DFT results

- LiAg4 in Immm: SevenNet-l3i5 (machine-learned potential) volume 17.5 Å^3/atom
- Ga5P3Te3 in Pmm2: r2SCAN+rVV10 volume 24.5 Å^3/atom
- LaLuScAu3 in I4/mmm: DFT-HSE06 volume 22.6 Å^3/atom
- beta-Mg2P2O7 in C2/m: DFT-HSE06 volume 10.7 Å^3/atom; vs measured: volume = 10.69 Å³/atom (diffraction)
- YAgIn in P-6m2: DFT-r2SCAN volume 23.6 Å^3/atom
- ZrAu2Al2 in C2/m: DFT-r2SCAN volume 17.5 Å^3/atom
- Li2Ga2S3Te in C2: DFT-r2SCAN volume 22.3 Å^3/atom
- Tl3VS4 in I-43m: revTPSS volume 26.7 Å^3/atom; vs measured: volume = 26.41 Å³/atom (diffraction)